* Ga₆YZr₂ (P6/mmm, hexagonal): r2SCAN bulk modulus B0 104 GPa
* MoIr3 (P63/mmc): r2SCAN superconducting gap Δ 0.056 meV, London penetration length 42 nm, coherence length ξ 1500 nm, electronic heat capacity coefficient renormalised by electron-phonon coupling 7.6 mJ/(K² mol of formula units), spin-summed density of states at the Fermi energy 0.57 per eV per atom, Drude plasma frequency 5.6 eV
* CuGa₅S₈ (P-42m, tetragonal), n-type conduction: r²SCAN+SOC thermoelectric power at 900 K and a carrier density of 1e+18 cm⁻³ -511 uV/K, thermoelectric power at 900 K and a carrier density of 1e+19 cm⁻³ -321 uV/K, thermoelectric power at 900 K and a carrier density of 1e+20 cm⁻³ -174 uV/K
* Mo₂N(001) on a PbS(100) substrate: r²SCAN+rVV10 (remark: this method failed a lab check: work of separation) work of separation W_sep 1.61 J/m^2
* AuGe₄ (Ccce, orthorhombic): PBEsol calculated bandgap 0.0 eV
* CSi₇ (Pmm2, orthorhombic): PET-OMAD-S (machine-learned potential) Voigt–Reuss–Hill shear modulus 59.42 GPa, VRH Young's modulus 149.7 GPa, VRH Poisson's ratio 0.260, empirically estimated Vickers hardness 8.972 GPa, longitudinal acoustic velocity (polycrystalline average) 8.504 km/s, isotropic aggregate VS 4.845 km/s
* Cu2CoSnSe4 (I-4): r2SCAN Co spin moment magnitude (with SOC) 2.26 μB
* S₂Sn (Fd-3m, cubic), Sᵢ center, growth conditions most conducive to defect formation: r²SCAN with HSE06 band edges (remark: further charges may be stable) defect formation energy at the valence band maximum (q = +4) -1.33 eV, defect formation energy at the valence band maximum (q = +3) -0.99 eV, defect formation energy at the valence band maximum (q = +2) -0.56 eV, defect formation energy at the valence band maximum (q = +1) 0.34 eV, defect formation energy at the valence band maximum (q = 0) 1.26 eV, defect formation energy at the valence band maximum (q = -1) 4.33 eV
* CoHfNiTi (Amm2, orthorhombic), cell parameters taken from HfZrCoNi: PBEsol lowest Γ-point phonon frequency excluding acoustic modes (imaginary reported as negative) 106.0 cm-1
* Cu₄IrNb (F-43m, cubic): MS1 atomic volume 12 Å³ per atom
* CTa₄Te₅ (C2/m, monoclinic): r2SCAN reflectance at a wavelength of 450 nm 37 %, reflectance at a wavelength of 550 nm 42 %, reflectance at a wavelength of 633 nm 41 %, reflectance at a wavelength of 650 nm 41 %
* CuS₅Sb₂Sc (Cmc2₁, orthorhombic), Te(Sb) center, Wyckoff position 4a (0, 0.41, 0.19): r²SCAN+rVV10 with HSE06 band edges unpaired-electron count n_unp at a net charge of +1 0.00, unpaired-electron count n_unp at a net charge of 0 1, unpaired-electron count n_unp at a net charge of -1 0.00
* O₆PuTlV (C2, monoclinic): r²SCAN+U magnetization M 0.2 μB/atom
* marcasite-type RuSb2 (Pnnm), O on Sb's site, in the growth that favours it most: r²SCAN with HSE06 band edges (remark: further charges may be stable) midgap formation energy 2.88 eV
* TiTaSi (Fddd): r2SCAN 3d-projected local density of states at the Fermi level per eV per titanium atom 1.12, 5d-projected local density of states at the Fermi level per eV per tantalum atom 0.65, 3p-projected local density of states at the Fermi level per eV per silicon atom 0.058
* Bi₂Se₃(0001) on an InSe(0001) [P-6m2] substrate: r²SCAN+rVV10 work of separation W_sep 0.275 J/m^2, minimum interfacial distance 3.75 Å, interfacial dipole -0.0339 eV
* cubic BaO₃Zr, with r2SCAN cell and atomic positions: QSGW calculated bandgap 6.4 eV; vs lab value: band gap = 4.8 eV (cubic perovskite, powder, UV-visible spectroscopy)
* AlMnSi (I4mm, tetragonal): r²SCAN+SOC (remark: The undoped crystal's own electrons and holes change the coefficient by 10 μV/K or more up to 10¹⁸ per cm³ at 600 K and up to 10¹⁹ at 900 K, and the second set's often at heavier doping and lower temperature too. Those values, of which some even have their sign reversed, hang on the gap, and on giving electrons and holes the same relaxation time. HSE06 gives these bands a gap of 2.00 eV) ratio of electrical conductivity to relaxation time at 600 K without doping 0.0052 ×10¹⁸ per Ω m s, ratio of electrical conductivity to relaxation time at 900 K without doping 0.14 ×10¹⁸ per Ω m s
* NiO (Fm-3m), temperature: 300, grain: 20: Boltzmann equation in the hybrid HSE06 (remark: without scattering by spins) average κL at 300 K (HSE06, BTE) 39.87 W m-1 K-1, smallest eigenvalue of κ_lat (HSE06, phonon BTE, T = 300 K) 39.87 W m-1 K-1, max-to-min anisotropy ratio of the phonon thermal conductivity at 300 K from HSE06 BTE calculations 1.00, directionally averaged HSE06 κL at 300 K with 20 nm grains 10.4 W m-1 K-1; vs lab value: thermal conductivity = 30 W/(m K) (300 K)
* Cl₆NaTcTl (P-31c, trigonal): r²SCAN+rVV10 EFG tensor eigenvalue Vzz for Tc -0.10 ×10²¹ V/m², EFG asymmetry parameter η at the Tc site 0.49, Tc NQCC (absolute value) 0.311 MHz, highest-frequency Tc NQR line 0.051 MHz, EFG tensor eigenvalue Vzz for Cl 15.4 ×10²¹ V/m², EFG asymmetry parameter η at the Cl site 0.17
* Pnma SrRuO3(100) on P-3m1 SiTe2(01-11): r²SCAN+rVV10 work of separation W_sep 1.36 J/m^2, minimum interfacial distance 1.61 Å, contact potential 0.395 eV
* SmRh(110) on a NiSi(001) substrate: r²SCAN+rVV10 work of separation W_sep 4.10 J/m^2, minimum interfacial distance 2.38 Å, contact potential -1.02 eV
* NiO₁₁P₄ (P2₁/c, monoclinic): r²SCAN+U (remark: the magnetic order is undecided) maximum atomic magnetic moment μ_max 1.75 μB, magnetisation μ0M 0.11 T, magnetic energy difference ΔE = E_other − EFM (lowest-energy other order) 0.0 meV per magnetic atom
* As₄Hf₂NiPd₃Zr (Pm, monoclinic): r2SCAN atomic volume 18 Å³ per atom
* CaO₃Sn (R-3, rhombohedral), Cr(Sn) center: r²SCAN with HSE06 band edges 300 K emission peak width (FWHM) for capture of a CBM electron by the +1 charge state 0.71 eV
* Ca₄LaMg (P4/mmm, tetragonal): HSE06 lowest Γ-point phonon frequency excluding acoustic modes (imaginary reported as negative) 48.25 cm-1
* AsP (Pnma), (100) surface: r²SCAN+D4 surface energy σ 0.2 J/m^2
* Br₈Ca₂MgSr (P2/m, monoclinic): r²SCAN+rVV10 electron band mass 0.47 m₀
* C₂H₈N₂ (P2₁/c, monoclinic), P = 4 GPa: LDA calculated minimum vertical band gap 4.415 eV
* F₆NO₂P (C2/m, monoclinic): LDA (remark: doubtful) electron band mass 8.59 m₀
* La₆SbSe₅ (C2/m, monoclinic): r²SCAN+rVV10 ΔEf -2.1 eV atom⁻¹
* amorphous Se₀.₄₁Ge₀.₂₃As₀.₁₈Te₀.₁₈: r²SCAN+rVV10 (remark: a learned potential made the glass; this method failed its lab check; its conductivities tend to be low) 600 K thermal conductivity by the Allen-Feldman (AF) method 0.138 W m-1 K-1